DFT results

r2SCAN meta-GGA run on Co1 Mn1 Zn2 (I4/mmm) finished: Vzz(Mn) = 0.19 ×10²¹ V/m², EFG asymmetry parameter η at the Mn site = 0.00, magnitude of the Mn quadrupole coupling constant = 1.51 MHz, highest nuclear quadrupole resonance frequency of manganese = 0.454 MHz, Vzz(Co) = 3.01 ×10²¹ V/m², EFG asymmetry parameter η at the Co site = 0.00
r²SCAN with HSE06 band edges run on Ca1 H1 Na1 O4 Si1 (P2₁), v_O defect, Wyckoff site 2a, x = 0.29, y = 0.69, z = 0.29 (remark: further charges may be stable) finished: charge-state transition level (2+/0) referenced to the VBM = 2.15 eV, charge-state transition level (2+/0) under the CBM = 4.14 eV
r2SCAN meta-GGA run on Hf1 O8 Si2 Zr1 (Pm) finished: average electron effective mass = 2.08 mₑ
r2SCAN meta-GGA run on N4 W1 Zn3 (I4̄2m) finished: rms displacement of Zn along c at 298 K = 0.081 Å, r.m.s. amplitude of thermal vibration of Zn transverse to the c-axis at T = 298 K = 0.078 Å, rms displacement of W along c at 298 K = 0.059 Å, r.m.s. amplitude of thermal vibration of W transverse to the c-axis at T = 298 K = 0.055 Å, rms displacement of N along c at 298 K = 0.076 Å, r.m.s. amplitude of thermal vibration of N transverse to the c-axis at T = 298 K = 0.073 Å
r²SCAN+U run on O8 Rb2 V3 (P4bm) finished: VB effective density of states at 300 K = 4e+20 cm⁻³, energy offset ΔE to the next same-spin valence band = 0.00 eV, energy spacing ΔE between the α- and β-spin valence-band tops = 2.03 eV
r²SCAN + SOC run on Ba1 Cu1 Sc1 Se3 (Cmcm), conduction electrons (remark: The undoped crystal's own electrons and holes change the coefficient by 10 μV/K or more up to 10¹⁸ per cm³ at 900 K, and the second set's often at heavier doping and lower temperature too. Those values hang on the gap, and on giving electrons and holes the same relaxation time. r2SCAN usually makes a gap too narrow. HSE06 gives these bands a gap of 1.37 eV) finished: peak τ-scaled power factor σS²/τ at 300 K = 4.3 ×10¹⁰ W/(m K² s), peak τ-scaled power factor σS²/τ at 600 K = 12 ×10¹⁰ W/(m K² s), peak τ-scaled power factor σS²/τ at 900 K = 22 ×10¹⁰ W/(m K² s)
dielectric-dependent PBE0 run on a-Hf₀.₈Mg₀.₂O₁.₈ deposited on 1L-MoS₂ (remark: a learned potential made the glass; this method failed its lab check) finished: theoretical electronic band gap of the insulating layer = 6.188 eV
r2SCAN meta-GGA run on Pr1 S6 Tm3 (P2₁/m) finished: G = 39.5 GPa, modulus of elasticity = 102 GPa, Poisson ratio = 0.29, mass density = 6.06 g/cm3, B = 80.1 GPa, universal anisotropy = 0.21
r2SCAN meta-GGA run on orthorhombic Cu₂GeSe₃ finished: percent change in lattice parameter a per 1% change in volume = 0.35, percentage b-axis strain at 1% volumetric strain = 0.32, percent change in lattice parameter c per 1% change in volume = 0.33
r2SCAN meta-GGA run on Cs1 F7 Sb2 (C2/c) finished: mean phonon frequency ⟨ω⟩ for Cs atoms = 58 cm-1, mean phonon frequency ⟨ω⟩ for Sb atoms = 155 cm-1, mean phonon frequency ⟨ω⟩ for F atoms = 263 cm-1
r2SCAN meta-GGA run on BaMg2Ga (Cmcm) finished: G = 21.2 GPa, modulus of elasticity = 51.3 GPa, Poisson ratio = 0.21, mass density = 3.62 g/cm3, B = 28.8 GPa, universal anisotropy = 0.58
r²SCAN+rVV10 with HSE06 band edges run on Al1 In3 Sb4 (P4̄3m), v_Al defect, growth conditions most conducive to defect formation finished: ΔHf (EF = E_VBM + Eg/2) = 2.18 eV
r2SCAN meta-GGA run on Au2 Bi2 Mg5 (Cmce) finished: theoretical band gap = 0.00 eV
r2SCAN meta-GGA run on Hf1 In1 Ti1 Zr1 (P4/nmm) finished: average Bader charge of Hf = 0.28 e, average Bader charge of Zr = 0.54 e, average Bader charge of Ti = 0.55 e, average Bader charge of In = -1.37 e
PET-MAD-S 1.6 (machine-learned potential) run on Cu1 La1 Sb1 (P6̄m2) finished: volume per atom = 24.7 Å3/atom
r²SCAN+rVV10 shifted to the HSE06 gap run on Cl6 K1 Sn1 Tb1 (P3̄1c) finished: ordinary refractive index at 589 nm = 1.88, refractive index nc at 589 nm = 1.81
DD-PBE0 run on GaAlO3 (R32) finished: theoretical Eg (direct) = 7.291 eV [lab value: GaAlO3 (alloy, R-3c): band gap = 6.45 eV (film, XPS energy-loss onset)]
r2SCAN meta-GGA run on La2YO3 (P-3m1), +1.2% biaxial strain in the (0001) plane (remark: without LO-TO splitting) finished: top zone-centre optical mode = 373 cm-1
DFT (PBEsol) run on Ag1 Bi3 Se6 (P1̄) finished: volume per atom = 26.8 Å3/atom
HSE06 hybrid DFT run on Ba2 Mn1 O6 Ti1 (Fm3̄m) finished: theoretical band gap = 2.82 eV
r2SCAN meta-GGA run on Se4 Ti1 V2 (Fdd2) finished: Vzz(Ti) = -3.62 ×10²¹ V/m², EFG asymmetry parameter η at the Ti site = 0.52, magnitude of the Ti quadrupole coupling constant = 21.6 MHz, highest nuclear quadrupole resonance frequency of titanium = 4.50 MHz, Vzz(V) = -1.60 ×10²¹ V/m², EFG asymmetry parameter η at the V site = 0.74
HSE06 hybrid DFT run on O12 Ti6 V1 (P1) finished: net spin moment = 0.00 Bohr magnetons per atom
r2SCAN meta-GGA run on In1 Te1 (Fm3̄m) finished: lattice parameter along the a axis = 6.230 Å [lab value: a = 6.16 Å (NaCl type, made at high pressure and temperature)]
r²SCAN+U+rVV10 run on NiHfBr6 (P-31c) finished: mh (∥ ab) = 2.2 mₑ, hole eff. mass (c direction) = 13 mₑ
r2SCAN meta-GGA run on Mo4GaGeC2 (P-6m2) finished: E_form = -0.09 eV atom⁻¹
r²SCAN+rVV10 run on Pd(111) (Fm3̄m) grown on V₂AlC(0001) (P6₃/mmc) finished: work of separation = 5.41 J/m^2, shortest interfacial contact distance = 2.30 Å, interfacial contact potential = 0.41 eV
DFT (PBEsol) run on TaRhNi4 (F-43m), -1.5% biaxial strain in the (001) plane finished: lowest optical-branch frequency at the BZ center (negative for an imaginary mode) = 111.5 cm-1
HSE06 + SOC run on Ca1 Cu1 Sc1 Se3 (P2₁/m), p-type conduction finished: thermoelectric power (TEP) at 600 K with doping of 1e+18 per cubic centimetre = 622 μV/K, thermoelectric power (TEP) at 600 K with doping of 1e+19 per cubic centimetre = 424 μV/K, thermoelectric power (TEP) at 600 K with doping of 1e+20 per cubic centimetre = 230 μV/K, thermoelectric power (TEP) at 600 K with doping of 1e+21 per cubic centimetre = 53 μV/K
r2SCAN meta-GGA run on CaGeSi (P2/m) finished: unscreened Drude ħω_p = 1.87 eV, smallest principal Drude plasma energy ħω_p = 1.60 eV, lowest plasmon energy = 0.66 eV, spectral width of the transmission window above the plasmon = 0.18 eV, solar absorptance αs (opaque) = 60 %, luminous transmittance T_lum for a 10 nm thin film = 26 %
r2SCAN meta-GGA run on Pd3Si (Pnma) finished: mean phonon frequency ⟨ω⟩ for Pd atoms = 136 cm-1, mean phonon frequency ⟨ω⟩ for Si atoms = 311 cm-1
r²SCAN+rVV10 run on Br1 Cl2 Ho2 N1 (C2/m) (remark: 4f levels left out) finished: E above hull = 3 meV per atom, mass density = 6.13 g/cm3
r2SCAN meta-GGA run on Ge2 Mo1 Ni2 Pd1 (P4mm) finished: lattice parameter along the a axis = 3.609 Å, unit-cell edge length c = 6.246 Å, mass density = 9.492 g/cm3, average nearest-neighbor distance = 2.424 Å, mean separation ⟨d⟩ between nickel and its 12 closest neighbors = 2.588 Å